Br6Cs2HgSe (I4/mmm) by r2SCAN+rVV10 → average Bader volume of Cs 41.8 Å^3, average Bader volume of Hg 22.2 Å^3, average Bader volume of Se 21.4 Å^3, average Bader volume of Br 38.2 Å^3
amorphous TiO2, Ir on Ti's site, mean over sites by HSE (remark: this method missed its lab check; a learned potential made the glass; only 2 of 6 sites gave a value) → vertical transition level (-2 → -3) relative to the valence band maximum 4.14 eV, Ec − E_vert(-2→-3) 0.11 eV
La3Pt4Zn4 (Immm) by r²SCAN → mean CLTE (1000 K) 13.4 ppm/K
monolayer SnS stacked on monolayer WTeS by r2SCAN+rVV10 with HSE06 band edges (remark: this method failed a lab check: barrier for holes) → valence band offset Ev(bottom layer) − Ev(top layer) -0.804 eV
Br12HgMg5 (C2/m) by r2SCAN+rVV10 → formation energy -1.51 eV atom⁻¹
NiO12Ru2Sr6 (C2/m) by r2SCAN+U and HSE06 → high-frequency dielectric constant 4.97, ε0 − ε∞ 12.7, n 2.23, linear birefringence 0.172, below-gap reflectance 0.145, electronic contribution to the polarizability 39.1 Å³ per formula unit
LaPd5Ga7 (Imm2) by r²SCAN → density of electronic states at εF 0.37 per eV per atom
GeIr2SiZr (I4mm), uniaxial ε_[001] = -4.5%, ε⊥ = 0 by PET-MAD-S 1.6 (machine-learned potential) → strain energy per atom 40.16 meV/atom, uniaxial stress (tension positive) -17.97 GPa
Ge2InLa3 (Immm) by r²SCAN → unscreened Drude plasma frequency ħω_p 1.98 eV, minimum principal-axis bare plasma energy ħω_p,min 1.62 eV, position of the lowest plasmon resonance 12.22 eV, solar absorptivity of the opaque material 48 %, visible light transmittance of a 10 nm film 25 %, hyperbolic bandwidth 0.00 eV
Ni4Si4Sr3 (Immm) by r²SCAN → plasma frequency 3.43 eV, √⟨v_F²⟩ 4.00 ×10⁵ m/s, figure of merit ρ0λ 17.9 ×10⁻¹⁶ Ω m², minimum plasma energy ħω_p 2.08 eV, highest plasma frequency ωp in any direction 4.39 eV, ρ0λ along the best axis 11.7 ×10⁻¹⁶ Ω m²
(100) Au2BaMgZn surface (I-4m2), film thickness 6.5 Å by HSE → vacuum work function 3.26 eV
Nb2PRbS10 (Pc) by HSE → theoretical minimum direct band gap 2.52 eV, theoretical Eg (with SOC) 2.51 eV
LaS3Zr (Pnma) by r²SCAN → net magnetization 0.00 μB/atom
AlGaHgSe2Te2 (C2) by r²SCAN → density 5.696 g/cc, mean nearest-neighbour distance 2.521 Å, unit-cell edge length a 8.392 Å, unit-cell edge length b 11.29 Å, length of lattice vector c 6.011 Å, lattice angle β of the conventional cell 133.3 °
CaIrTa (P4/nmm) by r²SCAN → average Bader volume of Ca 15.9 Å^3, average Bader volume of Ta 16.7 Å^3, average Bader volume of Ir 37.8 Å^3
SrAgSeCl (P4/nmm), on the lattice of SrAgTeCl by GGA-PBEsol (remark: without LO-TO splitting) → highest-frequency Γ mode without LO–TO splitting 225 cm^-1
PdRu3Y2 (R-3m) by r²SCAN → rigidity modulus 55.8 GPa, elastic modulus (E) 150 GPa, ν 0.35, density 9.10 g/cc, inverse volume compressibility 164 GPa, universal elastic anisotropy (AU) 0.72
melt-quenched amorphous Al0.53Ti0.47O1.73 by r2SCAN+rVV10 (remark: a learned potential made the glass) → average Z*(Al) 3.10 e, average Z*(O) -2.20 e, average Z*(Ti) 4.66 e
B2 MnPd (Pm-3m), -1% biaxial strain in the (110) plane by PET-OMat-S (machine-learned potential) (remark: not the ground state) → volume per atom 15.0 Å³/atom; vs expt.: unstrained MnPd (Pm-3m): volume = 15.63 Å³/atom (diffraction)
CuINiO6 (P42nm) by r²SCAN → degree of spin polarization of the current 100 %
CoMn3Mo2 (R-3m) by r²SCAN → incompressibility 168 GPa
Ge2O6Sn3Zn (P4mm), at a pressure of 1 GPa by DD-PBE0 → theoretical Eg^dir 1.749 eV
alpha-I2Zr, Te_I, at (0.95, 0.25, 0.65), Wyckoff 2e, for the growth condition that minimizes the defect's E_f by r2SCAN+rVV10 with HSE06 band edges → E_form at the VBM (q = 0) 0.44 eV, E_form at the VBM (q = -1) 0.92 eV
BaDy4O8Sr (Pmc21) by HSE (remark: 4f levels left out) → theoretical minimum direct band gap 4.90 eV
AlSiTa6 (Pm-3) by BEEF-vdW → volume per atom 17.2 Å³/atom
(100) Ba2NaO6Re surface (Fm-3m), outermost layer a half-occupied layer of Ba, subsurface O, from the bulk band edges by r²SCAN → valence band maximum below the vacuum level 4.22 eV
OsO2 on AlGaN2(0001) by r2SCAN with HSE06 band edges (remark: this method failed its lab check) → n-type SBH 1.73 eV, p-type SBH 2.45 eV
CdMgTe2 (Cm), N_Te, 2a site (0.81, 0, 0.93), most favorable growth conditions for the defect by r2SCAN+rVV10 with HSE06 band edges (remark: further charges may be stable) → defect formation energy at mid-gap 1.82 eV
Hf2Al (P63/mmc) by r²SCAN → Vzz at the Al nucleus 0.70 ×10²¹ V/m², asymmetry parameter η of the Al EFG tensor 0.00, Al quadrupolar coupling constant CQ (absolute value) 2.46 MHz, highest Al NQR frequency 0.739 MHz
Mo2S5TeW (P3m1) by rev-vdW-DF2 → unit-cell edge length a 3.228 Å, length of lattice vector c 18.86 Å, density 6.473 g/cc, mean nearest-neighbour distance 2.452 Å
anti-Ruddlesden–Popper As2Ca4O (I4/mmm) by HSE06 with spin–orbit coupling → undoped electrical conductivity over relaxation time along the a axis at 900 K 5.1e-05 ×10¹⁸ per Ω m s, c-axis electrical conductivity per relaxation time σ/τ of the undoped material at 900 K 2.1e-05 ×10¹⁸ per Ω m s
Cu3Au(100)/HfO2(010) [Pbca] by r2SCAN+rVV10 → shortest interatomic distance across the interface 1.98 Å, interface dipole potential step ΔV 0.58 eV